r²SCAN run on ScAu6In (C2/m) finished: mean Bader charge (Sc) = 1.72 e, mean Bader charge (Au) = -0.44 e, mean Bader charge (In) = 0.89 e
r²SCAN run on rhombohedral CaLa₃Rh₈ (R3m) finished: formation energy = -0.7 eV/atom
vdW-DF2 run on monoclinic selenium (C2/m), at 6 GPa finished: volume = 25 Å³/atom [expt.: Se (P21/c) at ambient pressure: volume 29.25 Å³/atom (150 K, diffraction)]
r²SCAN run on LaBiO4 (C2/c) finished: lattice thermal conductivity in r2SCAN at 300 K in the best direction = 5.46 W/(m K)
r²SCAN run on Ba4Rh3NbO12 (R-3m) finished: resistivity times mean free path along worst axis = 956 ×10⁻¹⁶ Ω m²
r²SCAN+rVV10 run on EuZnIn2Sn (I4mm) finished: volume = 25 Å³/atom
r²SCAN run on monoclinic Ca₂LaRuO₆ (Pc) finished: electrons per atom (filled shells, O 2p) = 5.0, band centre from the valence band top (filled shells, O 2p) = -2.41 eV
r²SCAN run on Zr3Ni2IrAl3 (P-62m) finished: unscreened plasma energy of free electrons = 3.43 eV, least unscreened plasma energy over polarisations = 2.25 eV, lowest plasmon = 16.96 eV, sunlight absorbed by an opaque piece = 44 %, daylight through a 10 nm film = 18 %, width of hyperbolic range = 0.00 eV
r²SCAN run on tetragonal Sc₃Cu₂Cd (P4/mmm) finished: states at the Fermi level = 0.64 per eV per atom
r²SCAN run on B-tantalum pentoxide (C2/c) finished: field gradient Vzz (Ta) = 12.4 ×10²¹ V/m², field gradient's asymmetry (Ta) = 0.57, quadrupole coupling size (Ta) = 949 MHz, highest NQR line (Ta) = 196 MHz
r²SCAN run on δ′-strontium metasilicate, at a temperature of 300 K finished: lattice thermal conductivity = 2.2 W/(m K), isotopically pure lattice thermal conductivity = 2.2 W/(m K), lattice thermal conductivity in 100 nm grains = 1.8 W/(m K), lattice thermal diffusivity = 1.0 mm²/s, isochoric heat capacity = 2.13 MJ/(m³ K), heat capacity weighted anharmonic linewidth percent of frequency = 2.3
MACE-MPA-0 (machine-learned potential) run on tapiolite iron(II) tantalate finished: volume = 12 Å³/atom [expt.: volume 11.52 Å³/atom (diffraction)]
r²SCAN run on orthorhombic Y₆MgIn₅ (Cmmm) finished: volume = 26 Å³/atom
r²SCAN+U shifted to the HSE06 gap run on tetragonal Ba₂VO₄ (I4/mmm) finished: refractive index at long wavelengths = 2.11, electronic permittivity = 4.44, refractive index at 589 nm = 2.17, birefringence at long wavelengths = 0.138, birefringence at 589 nm = 0.153, Abbe number = 23
r²SCAN run on ZnGe(PO4)2 (C2/m) finished: vibrational free energy (50 K) = 94 meV/atom, vibrational free energy (100 K) = 93 meV/atom, vibrational free energy (200 K) = 86 meV/atom, vibrational free energy (298 K) = 74 meV/atom, vibrational free energy (600 K) = 5 meV/atom, vibrational free energy (1000 K) = -138 meV/atom
HSE06 run on monoclinic ZnBiS₂I (C2/m) finished: lowest optical phonon at the zone centre (negative if imaginary) = -82.82 cm⁻¹
r²SCAN+rVV10 run on pharmacolite (CaHAsO₄·2H₂O) finished: vibrational free energy (50 K) = 163 meV/atom, vibrational free energy (100 K) = 162 meV/atom, vibrational free energy (200 K) = 155 meV/atom, vibrational free energy (298 K) = 142 meV/atom, vibrational free energy (600 K) = 77 meV/atom, vibrational free energy (1000 K) = -55 meV/atom
r²SCAN+rVV10 run on tetragonal NaTeI₄ (I-4m2) finished: computed band gap with spin-orbit coupling = 0.00 eV
r²SCAN run on monoclinic Li₂U₄W₄O₂₅ (C2/c) finished: r2SCAN gap without the coupling = 2.42 eV
r²SCAN run on trigonal Rb₃NaAg₂H₆ (P-3m1) finished: mean Bader charge (Rb) = 0.79 e, mean Bader charge (Na) = 0.85 e, mean Bader charge (Ag) = -0.03 e, mean Bader charge (H) = -0.53 e
r²SCAN run on orthorhombic TaCoAu (Cmcm) finished: resistivity times mean free path along worst axis = 47.8 ×10⁻¹⁶ Ω m²
r²SCAN+rVV10 run on Nb (110) (Im-3m) grown on NaF (100) (Fm-3m), fit 2 finished: shortest distance across = 2.16 Å, interface dipole = 2.09 eV
r²SCAN run on monoclinic TbAg₂O₄ (C2/c) (remark: 4f levels left out) finished: energy above hull = 0.0 meV/atom, density = 8.24 g/cm³, net moment without 4f moments = 0.00 μB per formula unit
r²SCAN+rVV10 with HSE06 band edges run on BaAg₅ (11-21) (P6/mmm)/CaSO₄ (001) (Cmcm) (remark: this method failed a lab check: a barrier's change between two metals on one substrate) finished: electron barrier = 2.84 eV, hole barrier = 5.37 eV
r²SCAN run on MnFe7 (Im-3m) finished: states at the Fermi level = 0.59 per eV per atom
Boltzmann equation in the hybrid HSE06 run on hexagonal Sr₆GaN₅ (P6₃/mcm) finished: share of the lattice thermal conductivity that is tunnelling between modes at 300 K by the Boltzmann equation in HSE06 = 10.04 %, ratio of the lattice thermal conductivity in HSE06 at 300 K in the best direction to that in the worst = 1.44, lattice thermal conductivity in HSE06 at 300 K in the worst direction = 2.95 W/(m K), mean width of the phonons, as a share of their frequency, in HSE06 at 300 K = 3.1 %, mean lattice thermal conductivity at 300 K by the Boltzmann equation in HSE06 = 3.37 W/(m K)
r²SCAN run on monoclinic NaPb₂IO₆ (P2₁/c) finished: bulk modulus = 65 GPa
r²SCAN with HSE06 band edges run on rhombohedral ScIn(BO₃)₂ (R-3), N on the O site (remark: further charges may be stable) finished: transition level above valence band (0/-1) = 2.81 eV, transition level below conduction band (0/-1) = 3.17 eV
r²SCAN+rVV10 run on Ag (111) coating on TaN-terminated ε-TaN-structured TaN (0001) finished: work of separation = 1.51 J/m², work of adhesion (at most twice the metal's surface energy) = 1.51 J/m², contact angle = 77.3 degrees, spacing = 2.38 Å
r²SCAN+rVV10 run on monoclinic C₉H₇AgN₂ (P2₁) finished: formation energy = 0.0 eV/atom
r²SCAN run on tetragonal HfIrPtZn (I-4m2) finished: interband ε2 (0.5 eV) = 16, interband ε2 (0.75 eV) = 10, interband ε2 (1 eV) = 11, interband ε2 (1.25 eV) = 11, interband ε2 (1.5 eV) = 16, interband ε2 (2 eV) = 19
HSE06 run on TiO (P-62m) finished: volume = 10 Å³/atom [expt.: TiO (Fm-3m): volume 9.11 Å³/atom (diffraction)]